First-principles data

Formula	Space group	Case	Functional	Remark	Result	observed
Ni5Ge	Cmme	-	PBEsol+DMFT at 600 K with a fixed double counting	-	smaller of the magnetic-ion shares of the valence and conduction band edge states in DMFT, taken as 0 when no gap exists or a wide band sets it 0.00 %	-
LaAgPF	P4/nmm	-	r²SCAN + SOC	-	spin-orbit-induced spin splitting in the valence band 0.00 meV; spin-splitting parameter α of the valence band 0.00 eV Å; spin-splitting energy ΔE (CB) 0.00 meV; conduction-band spin-splitting coefficient α 0.00 eV Å	-
GaSbI	C2/m	-	HSE06	-	computed E_g^dir 1.22 eV; computed band gap including spin-orbit coupling 1.12 eV; computed direct band gap with SOC 1.16 eV	-
WMo3S8	P-6m2	S vacancy, site 2h at 1/3 2/3 0.44	HSE06	-	transition level ε(-/0) measured from the VBM 0.91 eV; transition level ε(-/0) measured down from the CBM 0.49 eV	-
Ca₄Bi₂O₉	P3̄c1	absolute temperature 300 K	r2SCAN	-	lattice thermal conductivity κ_L in the a direction 6.1 W/(m·K); lattice thermal conductivity along the b axis 6.1 W/(m·K); lattice thermal conductivity along the c axis 5.2 W/(m·K)	-
SrLa2Te2F4	I4/mmm	-	PBEsol+D3	-	electron effective mass m* 0.47 m_e	-
MgCoO₂	P3m1	-	r2SCAN	-	crystal density 4.33 g/cc; energy above the convex hull of competing phases 109 meV/atom; cohesive energy of the solid 5.00 eV per atom	-
amorphous W41N33Al13Ir13	-	-	r2SCAN	a learned potential made the glass	phonon heat capacity C_v(500 K) in the harmonic approximation 0.211 kJ/(kg K); phonon heat capacity C_v(600 K) in the harmonic approximation 0.217 kJ/(kg K)	-
Ba₂BiHfO₆	Fm3̄m	-	r2SCAN	-	shear modulus 80 GPa; elastic modulus 201 GPa	-
MgAuAl3	I4mm	-	r2SCAN	-	C11 115 GPa; C12 72.6 GPa; C13 38.7 GPa; C33 194 GPa; C44 37.1 GPa; C66 31.5 GPa	-
La₈AuSn₂	C2/m	-	r2SCAN	-	450 nm reflectance 54 %; 550 nm reflectance 56 %; 633 nm reflectance 59 %; 650 nm reflectance 59 %	-
Sr2Rh3Sb	R-3m	-	r2SCAN	-	volume per atom 20.4 Å³ per atom	-
Sr₂MnHfO₆	Fm3̄m	-	r²SCAN+U	-	E_form -3.15 eV per atom	-
GaNpCl₄	R3̄m	-	r²SCAN+rVV10	-	Np local moment 3.69 Bohr magnetons	-
RbTiSn₂Cl₈	P1̄	-	r²SCAN+U+rVV10	-	Ti–Cl nearest-neighbor distance 2.36 angstrom; Sn–Cl nearest-neighbor distance 2.62 angstrom; Rb–Cl nearest-neighbor distance 3.32 angstrom	-
MnO	R3̄m	(0001) in-plane biaxial strain of -2.4%	PBEsol	-	volume per atom 10.2 Å³ per atom	unstrained MnO (Fm-3m): volume = 11.02 Å³/atom (diffraction)